A15 Cr₃Si by PET-OMAD-S (machine-learned potential) -> volume per atom 11.1 Å³/atom; vs lab value: volume = 11.81 Å³/atom (diffraction)
SiC [P-6m2], -0.5% biaxial strain in the (0001) plane by PBEsol on HSE06 bands + SOC -> orientation-averaged electron mobility at 300 K 207.5 cm²/Vs, 300 K electron mobility averaged within the strain plane 273.4 cm²/Vs, electron mobility μe normal to the strain plane at 300 K 75.82 cm²/Vs, orientation-averaged mobility of holes at 300 K 60.73 cm²/Vs, average hole mobility in the strained plane at 300 K 75.57 cm²/Vs, 300 K hole mobility in the direction normal to the strained plane 31.05 cm²/Vs; vs lab value: unstrained SiC (phase not stated): hole mobility = 115 cm²/(V s); unstrained SiC (α, 6H, P63mc): electron mobility = 400 cm²/(V s) (298 K)
inverse spinel CuFe2O4 [Imma] by r²SCAN -> mass per unit volume 5.42 g/cm^3, E_hull (compound itself excluded from the hull) 24 meV/atom, cohesive energy per atom 4.91 eV per atom; vs lab value: CuFe2O4 (phase not stated): density = 5.42 g/cm³ (X-ray density)
La₂Be₂TiO₇ [P2₁, monoclinic] by DD-r2SCANH with spin-orbit coupling -> DD-r²SCANH Eg(min. direct) − Eg(fundamental) 0.11 eV